Computed values

With AM05, we obtain for WC-type niobium nitride (at a pressure of 4.5 GPa) a density of electronic states g(E) within roughly 0.2 eV on either side of the Fermi level of 0.119 states/eV per atom, a directionally averaged bare plasma frequency of 1.725 eV, an intraband plasma frequency ω_p (E ∥ ab) of 1.843 eV, a bulk resistivity × MFP, directional mean of 54.22 10⁻¹⁶ Ω m², a ρ_0λ within the basal plane of 48.51 10⁻¹⁶ Ω m² and a c-axis resistivity–mean free path product of 70.92 10⁻¹⁶ Ω m². Measurements on NbN (Fm-3m) find a plasma energy of 9.15 eV (film, Drude-Lorentz fit to a published dielectric function) and a plasma energy of 7.17 eV (film, 295 K, Drude-Lorentz fit to published optical spectra).